When NpPuI6 (C2/c) is calculated with r2SCAN+rVV10, the computed smallest direct gap is 0.81 eV and the computed SOC-corrected band gap is 0.59 eV.
When tetragonal In3CuSb2Te2 (P-4m2) is calculated with hybrid DFT (HSE06), the computed smallest direct gap is 0.56 eV, the computed SOC-corrected band gap is 0.31 eV and the computed direct gap Eg,dir with spin-orbit coupling included is 0.31 eV.
We ran hybrid DFT (HSE06) on cubic NiCaK2F6 (Fm-3m) and found that its computed smallest direct gap is 6.71 eV.
When triclinic C18H28CoN14O2S2 (P-1) is calculated with hybrid DFT (HSE06), the computed smallest direct gap is 3.93 eV.
We ran hybrid DFT (HSE06) on cubic V2SiO4 (Fd-3m) and found that its computed smallest direct gap is 3.07 eV, its ρ is 4.65 g/cm^3 and its energy relative to competing phases is -49 meV per atom.
When tetragonal SnTl2Br6 (I4/m) is calculated with hybrid DFT (HSE06), the computed smallest direct gap is 2.53 eV, the computed SOC-corrected band gap is 2.24 eV and the computed direct gap Eg,dir with spin-orbit coupling included is 2.41 eV.
We ran hybrid DFT (HSE06) on cubic VCuO3 (Im-3) and found that its computed smallest direct gap is 1.02 eV.
We ran hybrid DFT (HSE06) on chalcopyrite ZnGeAs2 (I-42d) and found that its computed smallest direct gap is 1.04 eV. When ZnGeAs2 (I-42d) is measured, the band gap is 1.15 eV (chalcopyrite, at Γ).
When rhombohedral ScLaBa3S6 (R-3c) is calculated with hybrid DFT (HSE06), the computed smallest direct gap is 3.04 eV and the computed SOC-corrected band gap is 2.96 eV.
When Tl3AsO4 (P63) is calculated with hybrid DFT (HSE06), the computed smallest direct gap is 3.48 eV.
We ran B3LYP on rock-salt CaO (Fm-3m) (on the r2SCAN structure) and found that its computed smallest direct gap is 6.08 eV. In the lab, it shows a smallest direct gap of 6.88 eV (NaCl structure, 2 K, at X).
When Cu2MnGeSe4 (Pmn21) is calculated with hybrid DFT (HSE06), the computed smallest direct gap is 1.32 eV. Measurements on it find a band gap of 1.48 eV.
We ran hybrid DFT (HSE06) on C10H16B2N2O2 (C2/c) and found that its computed smallest direct gap is 4.51 eV and its computed SOC-corrected band gap is 4.49 eV.
When rhombohedral VBiO3 (R3c) is calculated with hybrid DFT (HSE06), the computed smallest direct gap is 2.30 eV.
We ran hybrid DFT (HSE06) on trigonal AlBeCaPN4 (P31) and found that its computed smallest direct gap is 5.14 eV.
When monoclinic AuBi3O6 (P2/m) is calculated with hybrid DFT (HSE06), the computed smallest direct gap is 2.42 eV, the computed SOC-corrected band gap is 2.38 eV and the computed direct gap Eg,dir with spin-orbit coupling included is 2.41 eV.
We ran hybrid DFT (HSE06) on Rb2Li2HfSe4 (C2/m) and found that its computed smallest direct gap is 1.87 eV, its computed SOC-corrected band gap is 1.78 eV and its computed direct gap Eg,dir with spin-orbit coupling included is 1.78 eV.
We ran r2SCAN+rVV10 on trigonal Fr6OTe2 (P-3m1) and found that its computed smallest direct gap is 1.76 eV, its computed SOC-corrected band gap is 1.58 eV and its computed direct gap Eg,dir with spin-orbit coupling included is 1.60 eV.
When chalcopyrite ZnGeP2 is calculated with rev-vdW-DF2, the computed smallest direct gap is 1.21 eV. In experiments on ZnGeP2 (I-42d), the smallest direct gap is 2.37 eV (chalcopyrite, 298 K).
We ran hybrid DFT (HSE06) on orthorhombic InBiBa2Te5 (Cmc21) and found that its computed smallest direct gap is 1.48 eV, its computed SOC-corrected band gap is 1.16 eV and its computed direct gap Eg,dir with spin-orbit coupling included is 1.16 eV.
We ran r2SCAN+U on CsGdCoO3 (Cmcm) and found that its computed smallest direct gap is 1.60 eV.
When trigonal Cu2TbGdO4 (P-3m1) is calculated with hybrid DFT (HSE06) (remark: 4f levels left out), the computed smallest direct gap is 4.01 eV.
We ran GW (G₀W₀@HSE06) on orthorhombic WErB4 (Pbam) (remark: 4f levels left out) and found that its computed smallest direct gap is 0.60 eV, its Z factor at the valence band edge is 0.78, its quasiparticle weight at the conduction band minimum is 0.79, its computed SOC-corrected band gap is 0.48 eV and its computed direct gap Eg,dir with spin-orbit coupling included is 0.61 eV.
When Cu2CdSiS4 (Pc) is calculated with hybrid DFT (HSE06), the computed smallest direct gap is 2.55 eV, the ρ is 4.20 g/cm^3 and the energy relative to competing phases is 10 meV per atom. In experiments on Cu2CdSiS4 (orthorhombic, Pmn21), the band gap is 2.45 eV and the density is 4.27 g/cm³ (X-ray density).